Calculated properties

1. triclinic Cu1 Mo1 Se4 (P-1, No. 2): DFT-PBEsol cell parameter a 5.507 angstrom, unit-cell parameter b 6.081 angstrom, c 7.251 angstrom, ρ_calc 6.619 g/cm3, average distance from each atom to its closest neighbor 2.405 angstrom
2. rhombohedral Ge2 Sb2 Sn1 Te6 (R3m, No. 160), at 4 GPa: r²SCAN+rVV10 cell parameter a 4.166 angstrom, c 61.25 angstrom, ρ_calc 6.888 g/cm3, average distance from each atom to its closest neighbor 2.901 angstrom, distance from germanium to the closest atom in its first coordination shell 2.774 angstrom, maximum first-shell Ge–neighbour separation r_max 2.774 angstrom
3. tetragonal Al3 Cu1 Pt4 Sr2 (P-4m2, No. 115): DFT (r2SCAN) cell parameter a 4.357 angstrom, c 10.20 angstrom
4. klockmannite CuSe (P6_3/mmc, No. 194): DFT (LDA) cell parameter a 3.909 angstrom, c 16.976 angstrom [observed: a = 3.94, c = 17.26 Å (hexagonal)]
5. triclinic C4H6Cl10Ge4 (P-1, No. 2): HSE06+D3 cell parameter a 6.410 angstrom, unit-cell parameter b 8.541 angstrom, c 9.353 angstrom, ρ_calc 2.333 g/cm3, average distance from each atom to its closest neighbor 1.669 angstrom, distance from carbon to the closest atom in its first coordination shell 1.093 angstrom
6. tetragonal As1 Cs1 K2 O4 (I-42m, No. 121), at 10 GPa: DFT (r2SCAN) cell parameter a 6.142 angstrom, c 7.107 angstrom, ρ_calc 4.336 g/cm3, average distance from each atom to its closest neighbor 2.041 angstrom, relative volume change -16.77 %
7. monoclinic La1 Pt1 Sn2 (P2_1/m, No. 11): DFT (r2SCAN) cell parameter a 4.693 angstrom, unit-cell parameter b 9.527 angstrom, c 9.198 angstrom
8. Rb2Ga2SiGe (Amm2): DFT (r2SCAN) cell parameter a 11.55 angstrom, unit-cell parameter b 4.210 angstrom, c 7.284 angstrom, ρ_calc 3.856 g/cm3, average distance from each atom to its closest neighbor 2.875 angstrom, mean nearest-neighbour (NN) distance of gallium for a coordination number of 3 2.429 angstrom
9. trigonal Dy1 Mn2 O6 (P-31m, No. 162): DFT-PBEsol cell parameter a 4.857 angstrom, c 4.751 angstrom, ρ_calc 6.301 g/cm3, average distance from each atom to its closest neighbor 1.903 angstrom
10. MgTiRuIr (Imm2): DFT (r2SCAN) cell parameter a 4.343 angstrom, unit-cell parameter b 4.350 angstrom, c 6.151 angstrom, ρ_calc 10.45 g/cm3, average distance from each atom to its closest neighbor 2.661 angstrom, mean nearest-neighbour (NN) distance of magnesium for a coordination number of 8 2.662 angstrom
11. tetragonal Cu1 Pt1 W1 (P4/nmm, No. 129), +1% biaxial strain in the (110) plane: DFT (r2SCAN) cell parameter a 2.749 angstrom, c 11.35 angstrom, ρ_calc 17.14 g/cm3, average distance from each atom to its closest neighbor 2.628 angstrom, distance from tungsten to the closest atom in its first coordination shell 2.720 angstrom, maximum first-shell W–neighbour separation r_max 2.941 angstrom
12. orthorhombic Mg1 O7 Zn6 (Imm2, No. 44): DFT (r2SCAN) cell parameter a 3.224 angstrom, unit-cell parameter b 22.54 angstrom, c 4.545 angstrom, ρ_calc 5.315 g/cm3, average distance from each atom to its closest neighbor 1.968 angstrom, mean nearest-neighbour (NN) distance of zinc for a coordination number of 4 1.973 angstrom
13. Ca2BiNbO6 (C2/m), -1% uniaxial strain along [010]: hybrid DFT (HSE06) cell parameter a 9.889 angstrom, unit-cell parameter b 5.791 angstrom, c 5.774 angstrom, ρ_calc 5.753 g/cm3, average distance from each atom to its closest neighbor 2.086 angstrom, distance from calcium to the closest atom in its first coordination shell 2.337 angstrom
14. trigonal S2 Sn1 Te2 Zr1 (P3m1, No. 156): rVV10 cell parameter a 3.913 angstrom, c 12.68 angstrom, ρ_calc 5.227 g/cm3, average distance from each atom to its closest neighbor 2.744 angstrom, distance from tin to the closest atom in its first coordination shell 2.682 angstrom, maximum first-shell Sn–neighbour separation r_max 2.975 angstrom
15. AuAlTi2O6 (P4/mmm), at 9 GPa: DFT (r2SCAN) cell parameter a 3.752 angstrom, c 7.482 angstrom, ρ_calc 6.555 g/cm3, average distance from each atom to its closest neighbor 1.999 angstrom, distance from aluminum to the closest atom in its first coordination shell 2.360 angstrom, maximum first-shell Al–neighbour separation r_max 2.653 angstrom
16. RbKSn2Bi2 (P3m1), Sb substituting for Bi (site 2 of 2), 1 in 8: DFT (r2SCAN) cell parameter a 4.545 angstrom, c 13.33 angstrom, average distance from the dopant site to its 3 nearest neighbors 2.938 angstrom, volume change per atom -0.641 %
17. monoclinic Ag2 Hg1 Se3 Si1 Te1 (Cm, No. 8), +0.75% biaxial strain in the (010) plane: hybrid DFT (HSE06) cell parameter a 8.565 angstrom, unit-cell parameter b 8.310 angstrom, c 7.476 angstrom, ρ_calc 6.097 g/cm3, average distance from each atom to its closest neighbor 2.469 angstrom, distance from selenium to the closest atom in its first coordination shell 2.287 angstrom
18. orthorhombic Na2 O3 Si1 (Cmc2_1, No. 36): vdW-DF-cx cell parameter a 10.609 angstrom, unit-cell parameter b 6.125 angstrom, c 4.844 angstrom [observed: a = 10.43, b = 6.02, c = 4.81 Å (diffraction, on the paper's own axes)]
19. chalcopyrite AgFeSe2: BEEF-vdW cell parameter a 6.013 angstrom, c 11.107 angstrom
20. CaIrO3-type MgGeO3: hybrid DFT (HSE06) cell parameter a 2.804 angstrom, unit-cell parameter b 9.334 angstrom, c 6.920 angstrom, ρ_calc 5.315 g/cm3, average distance from each atom to its closest neighbor 1.925 angstrom [observed: MgGeO3 (ilmenite, R-3): density 4.97 g/cm³]
21. Mg2Cu3Ge (R-3m): DFT (r2SCAN) cell parameter a 5.012 angstrom, c 12.00 angstrom
22. B2 RhAl, rhenium incorporated on the aluminum sublattice, 1 in 16: DFT (r2SCAN) cell parameter a 2.991 angstrom, average distance from the dopant site to its 8 nearest neighbors 2.622 angstrom, volume change per atom 1.363 %
23. cubic Ag1 Co4 Nb1 (F-43m, No. 216): DFT-PBEsol cell parameter a 6.628 angstrom, ρ_calc 9.956 g/cm3, average distance from each atom to its closest neighbor 2.478 angstrom, mean nearest-neighbour (NN) distance of cobalt for a coordination number of 6 2.344 angstrom
24. monoclinic Ba2 O8 Sn3 (C2/m, No. 12): hybrid DFT (HSE06) cell parameter a 12.60 angstrom, unit-cell parameter b 6.482 angstrom, c 5.465 angstrom, ρ_calc 6.011 g/cm3, average distance from each atom to its closest neighbor 2.137 angstrom, conventional unit cell angle β 110.1 deg
25. Nd10OSe14 (I41/acd): rVV10 cell parameter a 15.868 angstrom, c 21.034 angstrom [observed: a = 15.598, c = 20.629 Å (293 K, diffraction)]
26. rhombohedral Ca1 Hg1 O2 (R-3m, No. 166): hybrid DFT (HSE06) cell parameter a 3.608 angstrom, c 18.76 angstrom, ρ_calc 6.421 g/cm3, average distance from each atom to its closest neighbor 2.076 angstrom, distance from calcium to the closest atom in its first coordination shell 2.381 angstrom, maximum first-shell Ca–neighbour separation r_max 2.381 angstrom
27. rhombohedral Sc4 Si1 Zn3 (R-3m, No. 166): DFT (r2SCAN) cell parameter a 4.677 angstrom, c 22.97 angstrom, ρ_calc 4.626 g/cm3, average distance from each atom to its closest neighbor 2.813 angstrom, minimum atomic pair distance r_min 2.774 angstrom
28. monoclinic Ce1 P2 S7 Tl2 (P2_1/c, No. 14): vdW-DF-cx cell parameter a 9.093 angstrom, unit-cell parameter b 6.675 angstrom, c 20.340 angstrom, angle β between lattice vectors a and c 107.64 deg
29. monoclinic Al3 H3 Mn2 O14 Si3 (P2_1/m, No. 11): optB88-vdW cell parameter a 8.691 angstrom, unit-cell parameter b 5.784 angstrom, c 9.726 angstrom, angle β between lattice vectors a and c 109.10 deg
30. monoclinic Al1 Ga1 In1 Te3 (Cm, No. 8), +1.6% biaxial strain in the (001) plane: HSE06+D3 cell parameter a 18.42 angstrom, unit-cell parameter b 4.225 angstrom, c 10.84 angstrom, ρ_calc 4.866 g/cm3, average distance from each atom to its closest neighbor 2.629 angstrom, distance from tellurium to the closest atom in its first coordination shell 2.633 angstrom
31. Cs2GeP2 (Ibam), -2.4% biaxial strain in the (100) plane: hybrid DFT (HSE06) cell parameter a 7.741 angstrom, unit-cell parameter b 14.00 angstrom, c 6.248 angstrom, ρ_calc 3.927 g/cm3, average distance from each atom to its closest neighbor 2.807 angstrom, distance from germanium to the closest atom in its first coordination shell 2.346 angstrom
32. SmAuGe (Cmc21): DFT-PBEsol cell parameter a 4.436 angstrom, unit-cell parameter b 7.688 angstrom, c 7.697 angstrom, ρ_calc 10.63 g/cm3, average distance from each atom to its closest neighbor 2.752 angstrom